First-principles data

According to HSE, KAuS5(0 1 0) [Ibam, no. 72] (top layer S, then 2 S and AuS2, from the bulk band edges) has a surface ionization energy of 6.49 eV.
According to r2SCAN with HSE06 band edges, a vacancy on the La sublattice in Ba2LaAg5S6 [C2/m, no. 12] (in the growth environment that most promotes this defect) (remark: further charges may be stable) has a formation energy with Fermi level in mid gap of 0.72 eV.
According to r²SCAN, CaCuZnGe2 [I-4m2] has a mean interband ε2 from 800 to 2500 nm of 11.
At the GGA-PBEsol level, LiLa2AgO2Se2 [P-4m2, no. 115] shows an energy of formation of -2.28 eV/atom.
At the r2SCAN + spin-orbit coupling level, electrons in Ca2InSbO6 [P21/c] shows a Seebeck coefficient at 300 K (doping 1e+18 per cm³) of -381 μV/K, a Seebeck coefficient at 300 K (doping 1e+19 per cm³) of -193 μV/K and a Seebeck coefficient at 300 K (doping 1e+20 per cm³) of -59 μV/K.
According to r²SCAN, LaAlO3 [R-3c] (on the lattice of LaCrO3) has a mean distance to the nearest neighbour of 2.072 Å and a mean distance from the Al site to its 6 nearest neighbours of 1.958 Å.
At the r2SCAN+U+rVV10 level, CsSrTiI6 [P1, no. 1] shows an effective density of valence states at 300 K of 1.4e+20 per cm³, a distance to the next valence band of its spin of 0.32 eV and a distance to the valence top of the other spin of 0.43 eV.
At the r²SCAN level, Zn2Co3MoS8 [P-43m, no. 215] shows a bulk modulus of 117 GPa.
According to r²SCAN, SrY2Ni4Ga2(0 1 0) [C2/m, no. 12] (t_film = 8.1 Å) has a computed band gap of 0.00 eV.
According to r²SCAN, Y2Cu5Be2Al3 [C2/m] has a density of 5.55 g/cm³, an energy above competing phases of 11 meV/atom, a cohesive energy of 4.22 eV/atom and a states at Fermi level of 0.38 per eV per atom.
At the r²SCAN level, SrCaCu [Cmcm, no. 63] shows a lowest plasmon of 5.15 eV, a plasmonic quality −ε1/ε2 at 633 nm of 1.3, a sunlight absorbed by an opaque piece of 32 % and a daylight through a 10 nm film of 54 %.
At the r²SCAN level, TiVFe4Si2 [R-3m, no. 166] (non-spin-polarized) shows a bulk modulus of 261 GPa.
According to HSE06+D3, gray selenium has a computed least direct gap of 1.70 eV. Experiment gives Se (P3221) a smallest direct gap of 1.95 eV (at an unstated temperature).
At the r²SCAN level, BaLa2PdO5 [P4/mbm, no. 127] shows a highest mode slope of 6.1 cm-1/GPa, a highest mode Gruneisen parameter of 1.13, a least Gruneisen parameter of modes from 50 cm-1 of 0.43 and a bulk modulus of 123 GPa.
According to r²SCAN, Y5Ga3 [P63/mcm, no. 193] has a plasma frequency of 1.73 eV, a rms Fermi velocity of 1.78 ×10⁵ m/s, a resistivity times mean free path of 33.8 ×10⁻¹⁶ Ω m², a lowest plasma frequency of 1.45 eV, a highest plasma frequency of 2.18 eV and a resistivity times mean free path along best axis of 21.5 ×10⁻¹⁶ Ω m².
At the r²SCAN level, BaRh4As2 [P42/mnm, no. 136] shows a field gradient Vzz (Ba) of -9.71 ×10²¹ V/m², a field gradient's asymmetry (Ba) of 0.57, a quadrupole coupling size (Ba) of 55.4 MHz, a highest NQR line (Ba) of 29.2 MHz, a field gradient Vzz (Rh) of -3.56 ×10²¹ V/m² and a field gradient's asymmetry (Rh) of 0.40.
At the r²SCAN level, V5C2(1 1 1) [P-1, no. 2] shows a work function of 3.54 eV.
According to r²SCAN, Tl2FePu3O12 [C2/m, no. 12] has a site moments (Fe) of 3.69 μB.
According to r2SCAN+rVV10, FePdSnGeS4 [P21/c, no. 14] has a net moment of 0.00 μB/atom.
According to r²SCAN, Ta2VB2 [P4/mbm, no. 127] has an energy of formation of -0.82 eV/atom.
At the r2SCAN+rVV10 level, BaGaBi3 [Pmn21, no. 31] shows an electrons per atom (filled shells, Ba 5p) of 6.0, a band centre from the Fermi level (filled shells, Ba 5p) of -14.36 eV, an electrons per atom (filled shells, Ga 4s) of 1.4, a band centre from the Fermi level (filled shells, Ga 4s) of -6.20 eV, an electrons per atom (filled shells, Ga 4p) of 2.1 and an electrons per atom (filled shells, Bi 6s) of 1.8.
According to r2SCAN, harmonic, Ta4Nb2C5 [C2/m] has a top of the phonon spectrum by r2SCAN of 696 cm⁻¹, a lowest phonon among the waves that double the cell (negative if imaginary) by r2SCAN of 97 cm⁻¹, a ratio of the lowest phonon gap's upper edge to its lower (1 if there is no gap) by r2SCAN of 2.15 and a harmonic heat capacity per volume at 298 K by r2SCAN of 2.55 MJ/(m³·K).
At the r2SCAN+rVV10 shifted to the HSE06 gap level, C22H24CoN4O8 [P-1, no. 2] shows a refractive index at long wavelengths of 1.69, an electronic permittivity of 2.86, a refractive index at 589 nm of 1.72, a birefringence at long wavelengths of 0.279, a birefringence at 589 nm of 0.306 and a Abbe number of 34.
At the r²SCAN level, MgPt(BO3)2 [R-3, no. 148] shows an isochoric specific heat at 298 K of 0.440 J/(g K).